Ce2Pd9Sb3 in Cmcm was studied in DFT-r2SCAN, where its largest atom-resolved magnetic moment equals 0.96 μB, its saturation magnetization equals 0.00 T, its abs(P(E<sub>F</sub>)) equals 0.00 % and its E(lowest non-FM order) − E(FM) equals -5 meV per magnetic atom. Nb6InSn in Pm-3 (1 + 1 superlattice) was studied in SevenNet-l3i5 (machine-learned potential), where its cell volume per atom equals 19.0 Å³ per atom. Within DFT-HSE06, K<sub>6</sub>Fe<sub>2</sub>O<sub>5</sub> in No. 8 is found to have a computed minimum vertical gap between the valence and conduction bands of 2.85 eV. Within DFT-r2SCAN, Hf<sub>4</sub>CoP(101) in No. 124 (top layer 2 Hf, then CoP) is found to have a surface formation energy of 1.98 J/m2. Si2CO6 in Ima2 was studied in r2SCAN+rVV10, where its cell volume per atom equals 12.3 Å³ per atom. Within DFT-r2SCAN, Al<sub>7</sub>P<sub>2</sub>AsSb<sub>4</sub> in No. 160 is found to have a lowest zone-center optical phonon frequency (negative if imaginary) of 35.36 cm⁻¹, an average κ<sub>L</sub> at 300 K of 29.04 W m⁻¹ K⁻¹, an in-plane (⊥ c) lattice thermal conductivity at 300 K of 32.45 W m⁻¹ K⁻¹ and an average κ<sub>L</sub> at 300 K (isotopically pure) of 29.56 W m⁻¹ K⁻¹. Within r2SCAN+D3, antifluorite Mg<sub>2</sub>Ge in No. 225 is found to have a bulk modulus of 58 GPa. In experiments on it, the bulk modulus is 54.6 GPa (single crystal, from measured single-crystal elastic constants). Within r2SCAN + spin-orbit coupling, electrons in alpha-LaS2 in P21/c (remark: The undoped crystal's own electrons and holes change the coefficient by 10 μV/K or more up to 10¹⁸ per cm³ at 900 K, and the second set's often at heavier doping and lower temperature too. Those values hang on the gap, and on giving electrons and holes the same relaxation time. r2SCAN usually makes a gap too narrow. HSE06 gives these bands a gap of 1.33 eV) is found to have a Seebeck coefficient S at T = 300 K and doping concentration 1e+18 cm⁻³ of -391 μV K⁻¹, a Seebeck coefficient S at T = 300 K and doping concentration 1e+19 cm⁻³ of -201 μV K⁻¹ and a Seebeck coefficient S at T = 300 K and doping concentration 1e+20 cm⁻³ of -62 μV K⁻¹.